Simulation summary

r2SCAN with HSE06 band edges gives the Va_Cd defect in orthorhombic ordered Cd0.25Zn0.75O (Pmn21) (in the growth that favours it most) a formation energy (EF = Eg/2) of 3.83 eV. r²SCAN gives trigonal Mn2Rh3Sb (P-3m1) a density of states within about 0.2 eV of the Fermi energy of 0.270 states/eV per atom, an electron spin polarization in an energy window around EF of 78.78 % and a largest local spin magnetic moment μ_spin of 4.022 Bohr magnetons. r²SCAN predicts that monoclinic SrAl2GeO6 (P21/c) has a shear modulus of 74 GPa and a Young's modulus E of 189 GPa. r2SCAN+rVV10 gives a small hole polaron in orthorhombic Cs2Te2 (Pbam) (remark: no self-trapped carrier was found) a self-trapping energy EST of 0.00 eV. GFN1-xTB (tight binding) gives orthorhombic In2Ga3BP6 (Pmm2) a lowest optical phonon frequency at Γ (imaginary shown as negative) of 42.67 cm-1. r2SCAN + spin-orbit coupling predicts that rhombohedral LiAg2LaCl6 (R3) has a r2SCAN-calculated gap including spin-orbit effects of 3.33 eV. PBEsol+DMFT gives cubic NiO (Fm-3m) (remark: not the ground state) a largest persistent d-electron local moment in the paramagnet of 1.886 Bohr magnetons and a highest instantaneous on-site magnetic moment of the d electrons of 1.915 Bohr magnetons. PBEsol predicts that Ti2CoPt2CuAl2 (P-4m2) (remark: not the ground state) has a density of states within about 0.2 eV of the Fermi energy of 0.550 states/eV per atom, an electron spin polarization in an energy window around EF of -14.53 % and a largest local spin magnetic moment μ_spin of 1.377 Bohr magnetons. r2SCAN+rVV10 predicts that AgAuAl2Te4 (I-4) has a shortest Al–Te distance of 2.63 Å, a shortest Au–Te distance of 2.74 Å and a shortest Ag–Te distance of 2.76 Å. r²SCAN gives tetragonal Li4NpS5 (I4/m) an enthalpy of formation of -1.42 eV per atom. r2SCAN+rVV10 predicts that monoclinic Sr3MgI6Br2 (C2/m) has a shortest Mg–I distance of 2.93 Å and a shortest Sr–Br distance of 3.05 Å. r²SCAN predicts that cubic ordered AlSb0.75As0.25 (P-43m) has an Al rms vibrational amplitude per axis at 0 K of 5.3 pm, an Al rms vibrational amplitude per axis at 300 K of 10.0 pm, an As rms vibrational amplitude per axis at 0 K of 4.3 pm, an As rms vibrational amplitude per axis at 300 K of 9.2 pm, a Sb rms vibrational amplitude per axis at 0 K of 3.9 pm and a Sb rms vibrational amplitude per axis at 300 K of 9.4 pm. r2SCAN+rVV10 gives orthorhombic K2PdSe2 (Immm) a vibrational free energy F_vib at T = 50 K of 23 meV/atom, a vibrational free energy F_vib at T = 100 K of 18 meV/atom, a vibrational free energy F_vib at T = 200 K of -6 meV/atom, a vibrational free energy F_vib at T = 298 K of -42 meV/atom, a vibrational free energy F_vib at T = 600 K of -195 meV/atom and a vibrational free energy F_vib at T = 1000 K of -458 meV/atom. r2SCAN+U gives trigonal TlPbCeCl6 (P-31c) a shortest Ce–Cl distance of 2.78 Å, a shortest Pb–Cl distance of 2.90 Å and a shortest Tl–Cl distance of 3.23 Å. r²SCAN predicts that tetragonal NiCu (P4/nmm) has a computed band gap Eg of 0.00 eV. Experimentally, V5Ge3 (P63/mcm) has a volume of 14.23 Å³/atom (diffraction). SCAN gives tetragonal V5Ge3 (I4/mcm) an atomic volume of 13.6 Å3/atom. r²SCAN gives rhombohedral HgZnSSe (R3m) a lowest optical phonon frequency at Γ (imaginary shown as negative) of 18.85 cm-1. r²SCAN predicts that orthorhombic W5Ag (Cmmm) (+2% biaxial strain in the (001) plane, other dimensions held) (remark: without LO-TO splitting) has a highest phonon wavenumber at q = 0 (without LO–TO splitting) of 192 cm-1. r2SCAN+U predicts that V2O3F (Cmcm) has a NV (300 K) of 5.4e+19 cm^-3, a splitting between the top valence band and the next same-spin band of 0.00 eV and a depth of the opposite-spin valence-band top below the VBM of 1.90 eV. r²SCAN gives orthorhombic YRhCu4 (Cmmm) a computed band gap Eg of 0.00 eV. r²SCAN gives Ca10(PO4)6Te (P-3) (remark: without LO-TO splitting) a highest phonon wavenumber at q = 0 (without LO–TO splitting) of 1119 cm-1. r2SCAN+U+rVV10 predicts that monoclinic MgTiI4 (P2/m) has a hull distance of 0.0 meV/atom, a mass density of 4.64 g/cm³ and a heat of formation with spin-orbit effects included of -1.103 eV per atom. r²SCAN predicts that monoclinic Ni2S (C2/c) has an imaginary part of the interband dielectric function at 0.5 eV of 40, an imaginary part of the interband dielectric function at 0.75 eV of 40, an imaginary part of the interband dielectric function at 1 eV of 33, an imaginary part of the interband dielectric function at 1.25 eV of 29, an imaginary part of the interband dielectric function at 1.5 eV of 22 and an imaginary part of the interband dielectric function at 2 eV of 17. r2SCAN+rVV10, against HSE06's band edges gives the Mn_Ga defect in tetragonal Ag3InGa2Se6 (I-4) a donor CTL below the CB minimum of 1.05 eV, an acceptor transition level relative to the valence band maximum of 0.21 eV and a depth of the deepest CTL from the closest band edge of 0.21 eV.